DFT results

Calculations on VMnRh2 (P4/mmm, No. 123) with DFT (r2SCAN) yield an average V Bader charge of 1.13 e, an average Mn Bader charge of 0.65 e and an average Rh Bader charge of -0.89 e.
With DFT (r2SCAN), we obtain for Ca2NiPtN (P4/mmm, No. 123) a G of 50.3 GPa, an elastic modulus of 128 GPa, a Poisson ratio of 0.27, a density ρ of 6.67 g cm⁻³, a bulk modulus of 88.7 GPa and a universal anisotropy index A^U of 0.92.
With DFT (r2SCAN), we obtain for Dy3BeCrS7 (P63, No. 173) (at 300 K) a median v_g (heat carriers, lowest-κ direction) of 1.7 km/s and a median relaxation time of heat-carrying phonons along the lowest-κ direction of 15 ps.
Calculations on Rb2SrYbAs2 (P-4m2, No. 115) with r2SCAN+rVV10 yield an electric field gradient (EFG) V_zz at rubidium nuclei of -1.95 ×10²¹ V/m², a Rb-site field-gradient asymmetry parameter of 0.03, a Rb quadrupolar coupling magnitude of 6.30 MHz, a highest Rb NQR frequency of 3.15 MHz, an electric field gradient (EFG) V_zz at strontium nuclei of 4.21 ×10²¹ V/m² and a Sr-site field-gradient asymmetry parameter of 0.00.
With r2SCAN+rVV10, we obtain for K2TlNpBr6 (P21/c) a conduction-band density-of-states effective mass of 15 m_0, an effective density of states at the conduction band edge at 300 K of 1.5e+21 per cm³, a separation between the lowest conduction band and the next one of the same spin of 0.00 eV, an opposite-spin CB edge relative to the overall CB minimum of 0.76 eV, a hole effective mass m_h* of 18 m_0 and a valence-band density-of-states effective mass of 7.5 m_0.
With r2SCAN with spin–orbit coupling, we obtain for free carriers (electrons) in Ba2TiSnO6 (Fm-3m, No. 225) a S at carrier concentration 1e+18 cm⁻³ and T = 600 K of -860 μV/K, a S at carrier concentration 1e+19 cm⁻³ and T = 600 K of -662 μV/K, a S at carrier concentration 1e+20 cm⁻³ and T = 600 K of -464 μV/K and a S at carrier concentration 1e+21 cm⁻³ and T = 600 K of -267 μV/K.
With DFT (r2SCAN), we obtain for HoRe2 (P63/mmc, No. 194) an unscreened Drude plasma energy of 4.09 eV, a lowest principal unscreened plasma frequency of 3.90 eV, a LSPR quality factor −ε′/ε″ (λ = 633 nm) of 0.27, a solar absorptivity of the opaque material of 36 %, a visible light transmittance of a 10 nm film of 18 % and an average imaginary part of the interband relative permittivity (800–2500 nm) of 55.
Calculations on the (02-1) surface of Cu5Au4Al (P-1) with DFT (r2SCAN) yield a work function of 4.93 eV.
Calculations on B-V2O5 (C2/c) with r2SCANh yield a V/N of 10.1 Å³ per atom. When V2O5 (Pmmn) is measured, the volume is 12.80 Å³/atom (292 K, diffraction).
Calculations on Sr2RhAuN (P4/mmm, No. 123) with DFT (r2SCAN) yield an elastic constant C11 of 116 GPa, an elastic constant C12 of 28.2 GPa, an elastic constant C13 of 37.2 GPa, an elastic constant C33 of 294 GPa, an elastic constant C44 of 24.1 GPa and an elastic constant C66 of 25.5 GPa.
With HSE06 with spin–orbit coupling, we obtain for electrons in BaPt(PO4)2 (C2/m) a maximum power factor divided by relaxation time at 300 K of 21 ×10¹⁰ W/(m K² s), a maximum power factor divided by relaxation time at 600 K of 33 ×10¹⁰ W/(m K² s) and a maximum power factor divided by relaxation time at 900 K of 39 ×10¹⁰ W/(m K² s).
Calculations on BaIn2Te4 (P4/nbm, No. 125) with r2SCAN+rVV10 yield an upper limit of the phonon spectrum of 195 1/cm, an average phonon frequency ⟨ω⟩ of 98 1/cm, a Debye temp. (from avg. phonon frequency) of 188 K, a widest phononic band gap of 7 1/cm, a ZPVE of 18.2 meV atom⁻¹ and a mass-specific isochoric heat capacity at 298 K of 0.194 kJ/(kg K).
With r2SCAN with HSE06 band edges, we obtain for the V(S) defect in AgMg2GaS4 (I-42m, No. 121) (in the growth that favours it most) a ΔH_f (E_F = E_VBM + E_g/2) of 2.49 eV.
Calculations on Na2LiCu3C6 (R32, No. 155) with DFT-PBEsol yield a theoretical lowest direct band-gap energy E_dir of 1.597 eV.
Calculations on LuScMn4C4 (F222, No. 22) (+3.6% biaxial strain in the (001) plane) with hybrid DFT (HSE06) yield a D(E) averaged from about 0.2 eV below to about 0.2 eV above E_F of 0.325 states/eV per atom, an E(ε) − E(0) of 32.78 meV atom⁻¹ and an average in-plane stress (σ_xx + σ_yy)/2 (tensile > 0) of 13.45 GPa.
With r2SCAN+rVV10, we obtain for RbAgThS3 (Cmcm, No. 63) an electric field gradient (EFG) V_zz at thorium nuclei of -16.5 ×10²¹ V/m², a Th-site field-gradient asymmetry parameter of 0.73, a Th quadrupolar coupling magnitude of 1244 MHz and a highest Th NQR frequency of 344 MHz.